Formula  Symmetry  System  Theory  Remark  Computed electronic band gap [eV]  measured
RbHg4P2Bi  R-3m  -  SOGGA  -  0.00  -
TlInPo2  I4/mcm  -  hybrid DFT (HSE06)  -  0.46  -
HP-clinoenstatite magnesium metasilicate  -  at 2 GPa  WC  -  4.84  MgSiO3 (enstatite, Pbca) at ambient pressure: band gap = 8.8 eV (300 K, normal-incidence specular reflectance)
Ti2Pt3Ga  P4/mmm  -  hybrid DFT (HSE06)  -  0.00  -
IrPt2Ni  Pmmm  -  hybrid DFT (HSE06)  -  0.00  -
MgHfIrZn  F-43m  keeping the MgTiIrZn lattice  optB88-vdW  -  0.00  -
PaPuV2O8  P1  -  hybrid DFT (HSE06)  -  1.17  -
CrF3·2H2O  P21/c  -  hybrid DFT (HSE06)  -  5.48  -
Na3CuO2  Ibam  -  TASK  -  2.72  -
KPrTe2  R-3m  -  r2SCAN+rVV10  4f levels left out  1.51  -
beta-lithium gallium oxide  -  -  TASK  -  5.14  band gap = 5.6 eV (powder, optical band gap)
Fe3Te2  Ibam  -  hybrid DFT (HSE06)  -  0.00  -
BAs  R-3m  on the lattice of BP  GW (G₀W₀@PBEsol)  -  1.00  unstrained BAs (zincblende, F-43m): band gap = 1.83 eV (single crystal, UV-Vis transmission)
C20H20F6O4PS12  P-1  -  HSE06+D3(BJ)  -  0.00  -
BiNiO(AsO4)  P-1  -  hybrid DFT (HSE06)  -  4.40  -
TaNbV2C3  R3m  -  DFT (PBEsol)  -  0.00  -
barium manganese arsenide  I4/mmm  with r2SCAN cell and atomic positions  PBE0  -  1.68  band gap = 0.86 eV (single crystal, infrared transmission)
Fr2AgCoF6  Immm  -  hybrid DFT (HSE06)  -  2.86  -
CuSnSb  F-43m  -  hybrid DFT (HSE06)  -  0.00  -
K3CaZn2F9  P-3m1  -  hybrid DFT (HSE06)  -  7.22  -
Bi3O2(PO4)2  P-1  -  DFT (r2SCAN)  -  0.00  -
YPd2Tl3  P6/mmm  -  DFT (r2SCAN)  -  0.00  -
dicobalt trisulfide  Pbcn  -  hybrid DFT (HSE06)  -  0.80  -
B4PAs2Sb  Pmm2  (100) biaxial strain, ε = +1%  DFT (r2SCAN)  -  0.74  -